First-principles data

[PET-OMat-S (machine-learned potential)] LaNd2SnO (P4/mmm), +2% biaxial strain in the (001) plane: mean atomic volume = 25 Å³/atom
[r2SCAN] TiNbGe₂As₂ (#99): mean atomic volume = 17 Å³/atom
[r2SCAN] aluminum sulfide (Al₃S₄) (#12): mean atomic volume = 18 Å³/atom
[PBEsol] Fe3NiN4 (P-43m): mean atomic volume = 9 Å³/atom
[r2SCAN] Hf₄GaAsN₂ (#187): mean atomic volume = 15 Å³/atom
[PBEsol] Ti₄W₄Co₄NiPt₃ (#71): mean atomic volume = 14 Å³/atom
[SevenNet-0 (machine-learned potential)] indium selenide (In₂Se) (#58), at a pressure of 2 GPa: mean atomic volume = 28 Å³/atom
[r²SCAN+U, at 300 K with vibrations] rutile FeF₂: mean atomic volume = 12 Å³/atom; vs experiment: volume = 12.16 Å³/atom (diffraction)
[r2SCAN] Hf-Ru-Cu compound Hf₃Ru₂Cu (#123): mean atomic volume = 17 Å³/atom
[PET-MAD-S 1.6 (machine-learned potential)] TiRh (P4/mmm): mean atomic volume = 15 Å³/atom; vs experiment: volume = 14.60 Å³/atom (diffraction)
[r2SCAN] zinc ruthenium oxide (Zn₃RuO₅) (#51): mean atomic volume = 11 Å³/atom
[r2SCAN] CrNb₂CN₂ (#71), -3% equibiaxial strain in (010): mean atomic volume = 10 Å³/atom
[r²SCAN+U] aluminum ruthenium oxide (Al₂RuO₆) (#136): mean atomic volume = 9 Å³/atom
[r²SCAN+rVV10] Sr2Ca4Sb3F2 (I4/mmm): mean atomic volume = 27 Å³/atom
[HSE06] hafnium niobium carbide (Hf₄NbC₅) (#87): mean atomic volume = 12 Å³/atom
[r2SCAN] lanthanum osmium silicide (LaOsSi₃) (#107): mean atomic volume = 18 Å³/atom
[r2SCAN] HoFe6Ga6 (Immm): mean atomic volume = 14 Å³/atom
[r²SCAN+rVV10] lithium barium telluride (Li₂BaTe₂) (#164): mean atomic volume = 31 Å³/atom
[r2SCAN] lanthanum rhodium arsenide (LaRh₅As₂) (#71): mean atomic volume = 17 Å³/atom
[r2SCAN] Sc-Mg compound ScMg₂ (#63): mean atomic volume = 23 Å³/atom
[PBEsol] niobium beryllium silicide (Nb₅Be₂Si) (#140): mean atomic volume = 15 Å³/atom
[r²SCAN+U+rVV10] lithium vanadium chloride (LiV₅Cl₁₂) (#12): mean atomic volume = 21 Å³/atom
[r2SCAN] CaFe2Ga2C (P4/mmm): mean atomic volume = 14 Å³/atom
[r²SCAN+rVV10] Cs2FeCrS4 (Fddd): mean atomic volume = 29 Å³/atom
[r2SCAN] Ba2Pd2Au (Cmce): mean atomic volume = 26 Å³/atom
[r2SCAN] orthorhombic KClO₄: mean atomic volume = 15 Å³/atom; vs experiment: volume = 14.80 Å³/atom (120 K, diffraction)
[r2SCAN] Hg2Zn3S4Se (Imm2): mean atomic volume = 23 Å³/atom
[PET-OMat-S (machine-learned potential)] Cs₂Mg₂SbBi (#99): mean atomic volume = 39 Å³/atom
[r2SCAN] TlPbTa₃O₇(TeO₃)F₂ (#19): mean atomic volume = 16 Å³/atom
[r²SCAN+rVV10] tungsten zirconium telluride (WZrTe₄) (#35): mean atomic volume = 29 Å³/atom
[CHGNet 0.3.0 (machine-learned potential)] barium lanthanum tantalum oxide (Ba₂LaTaO₆) (#12), uniaxially strained by -1% along [100]: mean atomic volume = 17 Å³/atom
[r2SCAN] Co-Pd-Cu compound Co₂Pd₆Cu (#69): mean atomic volume = 14 Å³/atom